First-principles data

| formula | symmetry | case | method | remark | result | experiment |
|---|---|---|---|---|---|---|
| YbAgSn | P-6m2, No. 187 | - | r2SCAN | metallic, and in good metals electrons carry most of the heat | bulk over shear modulus 1.65; longitudinal sound speed 3.47 km/s; transverse sound speed 2.01 km/s; mean sound speed 2.23 km/s; Debye temperature 231 K; minimum lattice thermal conductivity 0.50 W/(m K) | - |
| rock-salt BaO | Fm-3m | - | r2SCANh | - | bulk modulus 77 GPa | bulk modulus 66.2 GPa (halite, 298 K, isothermal, K' fixed at 5.7) |
| La2AgAlS5 | Cmc2_1, No. 36 | - | r2SCAN | - | largest shear thickness coupling k2 3.1 %; largest clamped film e31f 0.54 C/m²; largest harvesting figure 1.7 GPa | - |
| Zn2SnGeN4 | Pmn2_1, No. 31 | hole-type charge carriers | r2SCAN + spin-orbit coupling | The undoped crystal's own electrons and holes change the coefficient by 10 μV/K or more up to 10¹⁸ per cm³ at 900 K, and the second set's often at heavier doping and lower temperature too. Those values hang on the gap, and on giving electrons and holes the same relaxation time. r2SCAN usually makes a gap too narrow. HSE06 gives these bands a gap of 1.94 eV | Seebeck coefficient at 900 K (doping 1e+18 per cm³) 671 μV/K; Seebeck coefficient at 900 K (doping 1e+19 per cm³) 524 μV/K; Seebeck coefficient at 900 K (doping 1e+20 per cm³) 332 μV/K; Seebeck coefficient at 900 K (doping 1e+21 per cm³) 175 μV/K | - |
| Pd6SiAs2 | P-62m, No. 189 | - | r2SCAN | - | wavelength (dip in reflectance) 690 nm; reflectance (dip in reflectance) 53 % | - |
| Ni2As(111) slab | Fm-3m, No. 225 | thickness t = 15.6 Å | r2SCAN+rVV10 | - | work function 4.88 eV | - |
| LiYGaPN4 | I-4, No. 82 | - | PBEsol ΔSCF, scaled to measurement | - | estimated energy of Ce³⁺'s lowest 4f-5d absorption 2.86 eV | - |
| lithium metatitanate | C2/c, No. 15 | neutral V_O defect (site 1 of 2), 36-atom supercell | PBEsol | doubtful: the cell isn't fully relaxed | net spin moment of the cell 1.57 μB; largest spin moment on one atom 0.283 μB | - |